1. Zn6Pt2Mn (No. 12): r2SCAN nearest-neighbour spacing d(Zn–Zn) 2.60 angstrom, minimum Pt–Zn interatomic distance 2.66 angstrom, minimum Mn–Pt interatomic distance 2.69 angstrom
2. AgPt9Fe2 (No. 123): r2SCAN magnitude of ms(Fe) with SOC 3.55 μ_B, spin contribution to the total magnetic moment with SOC 9.42 μB per formula unit
3. zinc monosulfide (ZnS) (No. 156), at 4 GPa: r2SCAN0 computed E_gap 4.54 eV; vs experiment: ZnS (phase not stated) at ambient pressure: band gap 3.8 eV (298 K)
4. Sn3La8Te4S (No. 166): r2SCAN+rVV10 volume per atom 33.6 Å³ per atom
5. Zn2La6O6Te2Se3 (No. 119): evGW0 from r2SCAN evGW0 direct band gap 3.20 eV
6. BeHg3Se4 (No. 121): r2SCAN+rVV10 rate of change of the band gap with pressure 38.3 meV/GPa, computed V(dE_g/dV) -2.28 eV, computed dE_g^dir/d ln V -2.28 eV, bulk modulus of elasticity 59.5 GPa
7. Zn4CdTe5 (No. 82): HSE06 computed E_gap 2.13 eV
8. RhRuTaSc (No. 216): r2SCAN Im ε_inter at ħω = 0.5 eV 80, Im ε_inter at ħω = 0.75 eV 40, Im ε_inter at ħω = 1 eV 23, Im ε_inter at ħω = 1.25 eV 21, Im ε_inter at ħω = 1.5 eV 20, Im ε_inter at ħω = 2 eV 15
9. SnY4GeN (No. 63): r2SCAN formation energy -1.14 eV per atom
10. Ni3Pd2PtCo4 (No. 99): r2SCAN volume per atom 12.2 Å³ per atom
11. alpha-SnSe (Pnma): r2SCAN+rVV10 computed minimum direct energy gap 1.13 eV, computed energy gap including spin-orbit interaction 0.84 eV; vs experiment: smallest direct gap 1.06 eV (orthorhombic layered, single crystal, 300 K, spectroscopic ellipsometry), band gap 0.9 eV (approximate)
12. PuAg2O4 (No. 65): r2SCAN+U hull distance 134 meV atom⁻¹, density ρ 6.74 g/cm³
13. gadolinium oxide bromide (GdOBr) (No. 129), at 600 K: r2SCAN+rVV10 frequency below which phonons contribute 50% of κL in 100 nm grains 77 cm-1, frequency below which phonons contribute 90% of κL in 100 nm grains 427 cm-1
14. interface between NiPt and SiO2: r2SCAN (remark: a learned potential made the glass) effective work function 4.74 eV, vacuum work function of the separated metal slab 4.97 eV, unrelaxed W_sep 0.541 J/m²
15. potassium orthostannate (K4SnO4) (No. 2): r2SCAN volume per atom 20.0 Å³ per atom; vs experiment: volume 19.83 Å³/atom (diffraction)
16. Cu5Mg3 (No. 123): r2SCAN Im ε_inter at ħω = 3 eV 5.6, Im ε_inter at ħω = 5 eV 3.9
17. mullite-type Al4Bi2O9: r2SCAN splitting of the top two valence bands 0.06 eV
18. TaCuSr2S5 (No. 36): r2SCAN plasma frequency ωp 0.58 eV, root-mean-square Fermi velocity 1.84 ×10⁵ m/s, product of electrical resistivity ρ and carrier mean free path λ 289 ×10⁻¹⁶ Ω m², ωp,min 0.33 eV, maximum Drude plasma frequency 0.87 eV, ρ × λ (best axis) 148 ×10⁻¹⁶ Ω m²
19. AgPd2O4 (Fd-3m): r2SCAN shear modulus μ 13.6 GPa, Young's modulus of elasticity 39.6 GPa, Poisson coefficient 0.46, density ρ 7.20 g/cm³, bulk modulus of elasticity 150 GPa, A^U 3.0
20. Zn3K2Se4 (No. 72): a fit to the RPA's screening (on r2SCAN's bands) range-separation parameter μ 1.20 Å⁻¹
21. FeMgBiO5 (No. 14): r2SCAN+U mean atoms-in-molecules (AIM) basin volume for Bi 13.8 Å3, mean atoms-in-molecules (AIM) basin volume for Mg 4.8 Å3, mean atoms-in-molecules (AIM) basin volume for Fe 9.2 Å3, mean atoms-in-molecules (AIM) basin volume for O 15.9 Å3
22. PdRhZr2 (No. 26): r2SCAN C_abs/V of a small sphere in water (400–700 nm) 13 μm²/μm³, C_abs/V of a small sphere in water (700–1350 nm) 5.2 μm²/μm³
23. Nd2Co7B3 (P6/mmm): r2SCAN density ρ 8.49 g/cm³
24. La2BiO5 (P21/c): r2SCAN + SOC (remark: The undoped crystal's own electrons and holes change the coefficient by 10 μV/K or more up to 10²⁰ per cm³ at 300 K, up to 10²⁰ at 600 K and up to 10²¹ at 900 K, and the second set's often at heavier doping and lower temperature too. Those values, of which some even have their sign reversed, hang on the gap, and on giving electrons and holes the same relaxation time. r2SCAN usually makes a gap too narrow. HSE06 gives these bands a gap of 0.11 eV) intrinsic thermopower at room temperature with a scattering rate proportional to the density of states 14 μV/K, intrinsic thermopower at 600 K with a scattering rate proportional to the density of states 14 μV/K, intrinsic thermopower at 900 K with a scattering rate proportional to the density of states 12 μV/K